Computed values

With r²SCAN and r²SCAN+rVV10, we obtain for HoSI (Pmmn) an electronic dielectric constant of 4.59, a lattice contribution to the permittivity ε_latt of 4.46, a refractive index (RI) of 2.14, a birefringence magnitude of 0.221, a R (below Eg) of 0.132 and a clamped-ion polarisability of 13.0 Å³ per formula unit.
Calculations on SrGa2O4 (strontium gallate) (P2_1/c) with r²SCANh yield an electronic dielectric constant of 3.06, a frequency of the lowest-lying optic mode at the zone centre of 53 cm^-1 and a max. Gamma-point phonon frequency (incl. LO/TO splitting) of 799 cm^-1.
With r²SCAN+U and PBEsol+U, we obtain for Ag2FeAlO4 (P-3m1) an electronic dielectric constant of 7.51, a lattice contribution to the permittivity ε_latt of 5.94, a refractive index (RI) of 2.74, a birefringence magnitude of 0.212, a R (below Eg) of 0.217 and a clamped-ion polarisability of 15.3 Å³ per formula unit.
Calculations on ZnO (P63mc) with DFT (r2SCAN) yield an electronic dielectric constant of 4.47, a lattice contribution to the permittivity ε_latt of 4.74, a refractive index (RI) of 2.11, a birefringence magnitude of 0.004, a R (below Eg) of 0.128 and a clamped-ion polarisability of 3.02 Å³ per formula unit. When ZnO (hexagonal, P63mc) is measured, the size of the birefringence is 0.016 (at 589 nm). When ZnO (wurtzite, P63mc) is measured, the electronic permittivity is 3.72 (low temperature) and the refractive index is 2.029 (300 K, one of two principal indices).
Calculations on LaAsS3 (Pna2_1) with hybrid DFT (HSE06) yield an electronic dielectric constant of 7.49, a refractive index (RI) of 2.74, a birefringence magnitude of 0.084, a R (below Eg) of 0.216 and a clamped-ion polarisability of 19.5 Å³ per formula unit.
Calculations on Ruddlesden–Popper Sr3Ti2O7 with hybrid DFT (HSE06) yield an electronic dielectric constant of 4.50, a refractive index (RI) of 2.12, a birefringence magnitude of 0.026, a R (below Eg) of 0.129 and a clamped-ion polarisability of 19.9 Å³ per formula unit. As measured, it has an electronic permittivity of 4.7 (powder, infrared reflectivity fit).
Calculations on InMoO4 (Cmmm) with r²SCAN+U and HSE06 yield an electronic dielectric constant of 5.26, a refractive index (RI) of 2.29, a birefringence magnitude of 0.377, a R (below Eg) of 0.154, a clamped-ion polarisability of 10.1 Å³ per formula unit and a maximum polar LO phonon wavenumber of 856 cm^-1.
Calculations on Cu4TiS4 (I-42m) with DFT (r2SCAN) yield an electronic dielectric constant of 9.14, a lattice contribution to the permittivity ε_latt of 0.92, a refractive index (RI) of 3.02, a birefringence magnitude of 0.009, a R (below Eg) of 0.253 and a clamped-ion polarisability of 27.0 Å³ per formula unit.
With r²SCAN and r²SCAN+rVV10, we obtain for DyAg(C2O4)(SO4)·H2O (C2/m) (remark: has imaginary modes) an electronic dielectric constant of 2.86, a refractive index (RI) of 1.69, a birefringence magnitude of 0.075, a R (below Eg) of 0.066, a clamped-ion polarisability of 17.1 Å³ per formula unit and a maximum polar LO phonon wavenumber of 3751 cm^-1.
With r²SCAN+U and HSE06, we obtain for CrF2 (chromium(II) fluoride) (P2_1/c) an electronic dielectric constant of 2.42, a lattice contribution to the permittivity ε_latt of 2.86, a refractive index (RI) of 1.56, a birefringence magnitude of 0.017, a R (below Eg) of 0.047 and a clamped-ion polarisability of 3.01 Å³ per formula unit. Experiment gives CrF2 (P21/c) a refractive index of 1.511 (at 589 nm, middle principal value).
With DFT (PBEsol), we obtain for Gd3NbO7 (C222_1) an electronic dielectric constant of 5.17, a lattice contribution to the permittivity ε_latt of 25.3, a refractive index (RI) of 2.27, a birefringence magnitude of 0.055, a R (below Eg) of 0.151 and a clamped-ion polarisability of 20.6 Å³ per formula unit.
With revPBE+D3, we obtain for orthorhombic potassium perchlorate an electronic dielectric constant of 2.18.
Calculations on K2HgGeSe4 (I-42m) with HSEsol yield an electronic dielectric constant of 5.49, a frequency of the lowest-lying optic mode at the zone centre of 40 cm^-1 and a max. Gamma-point phonon frequency (incl. LO/TO splitting) of 301 cm^-1.
With r²SCAN+U and PBEsol+U, we obtain for Sr6CoRu2O12 (C2/m) an electronic dielectric constant of 6.88, a lattice contribution to the permittivity ε_latt of 14.0, a refractive index (RI) of 2.62, a birefringence magnitude of 0.402, a R (below Eg) of 0.201 and a clamped-ion polarisability of 45.8 Å³ per formula unit.
With hybrid DFT (HSE06), we obtain for BaTi2(P2O7)2 (C2/c) an electronic dielectric constant of 2.86, a refractive index (RI) of 1.69, a birefringence magnitude of 0.043, a R (below Eg) of 0.066 and a clamped-ion polarisability of 24.9 Å³ per formula unit.
With DFT (r2SCAN), we obtain for Ta2O5 (tantala) (Pmmn) an electronic dielectric constant of 4.71, a lattice contribution to the permittivity ε_latt of 34.4, a refractive index (RI) of 2.17, a birefringence magnitude of 0.281, a R (below Eg) of 0.136 and a clamped-ion polarisability of 12.8 Å³ per formula unit. Measurements on Ta2O5 (phase not stated) find an electronic permittivity of 4.84 (from refractive index squared) and a refractive index of 2.28 (at 400 nm).
With DFT (r2SCAN), we obtain for Rb2HgF4 (I4/mmm) (remark: has imaginary modes) an electronic dielectric constant of 2.37, a refractive index (RI) of 1.54, a birefringence magnitude of 0.040, a R (below Eg) of 0.045, a clamped-ion polarisability of 10.8 Å³ per formula unit and a maximum polar LO phonon wavenumber of 424 cm^-1.
Calculations on MgZn4Te5 (P3m1) with r²SCAN and r²SCAN+rVV10 yield an electronic dielectric constant of 7.07, a lattice contribution to the permittivity ε_latt of 2.44, a refractive index (RI) of 2.66, a birefringence magnitude of 0.011, a R (below Eg) of 0.205 and a clamped-ion polarisability of 46.5 Å³ per formula unit.
Calculations on LiSbF6 (lithium hexafluoroantimonate) (R-3) with DFT (r2SCAN) yield an electronic dielectric constant of 2.03, a lattice contribution to the permittivity ε_latt of 2.84, a refractive index (RI) of 1.42, a birefringence magnitude of 0.001, a R (below Eg) of 0.031 and a clamped-ion polarisability of 6.20 Å³ per formula unit.
With hybrid DFT (HSE06), we obtain for orthorhombic BaBr2 (Pnma) an electronic dielectric constant of 3.44, a refractive index (RI) of 1.86, a birefringence magnitude of 0.013, a R (below Eg) of 0.090 and a clamped-ion polarisability of 10.8 Å³ per formula unit. Measurements on BaBr2 (Pnma) find a refractive index of 1.793 (at 589 nm).
Calculations on Mg8Mn3O11 (R-3m) with r²SCAN+U and HSE06 yield an electronic dielectric constant of 3.38, a lattice contribution to the permittivity ε_latt of 9.13, a refractive index (RI) of 1.84, a birefringence magnitude of 0.017, a R (below Eg) of 0.087 and a clamped-ion polarisability of 22.7 Å³ per formula unit.
With r²SCAN and r²SCAN+rVV10, we obtain for Ba3SrTe4 (Cmmm) an electronic dielectric constant of 5.39, a lattice contribution to the permittivity ε_latt of 5.66, a refractive index (RI) of 2.32, a birefringence magnitude of 0.002, a R (below Eg) of 0.158 and a clamped-ion polarisability of 47.2 Å³ per formula unit.
Calculations on Na2HPO4 (disodium phosphate) (P2_1/c) with hybrid DFT (HSE06) yield an electronic dielectric constant of 2.23, a refractive index (RI) of 1.49, a birefringence magnitude of 0.047, a R (below Eg) of 0.039 and a clamped-ion polarisability of 6.27 Å³ per formula unit. Measurements on Na2HPO4 (P21/m) find a refractive index of 1.483 (at 589 nm, least principal value).
Calculations on C7H5KO5S (P-1) with r²SCAN and r²SCAN+rVV10 yield an electronic dielectric constant of 2.72, a lattice contribution to the permittivity ε_latt of 1.55, a refractive index (RI) of 1.65, a birefringence magnitude of 0.321, a R (below Eg) of 0.060 and a clamped-ion polarisability of 18.0 Å³ per formula unit.